First-principles data

rock-salt scandium monosulfide
functional: PBEsol with the coupling to phonons
Sommerfeld coefficient: 4.10 mJ/(mol K²)
observed: Sommerfeld coefficient = 5.16 mJ/(mol K²) (below 9 K, from the specific heat, on a polycrystal)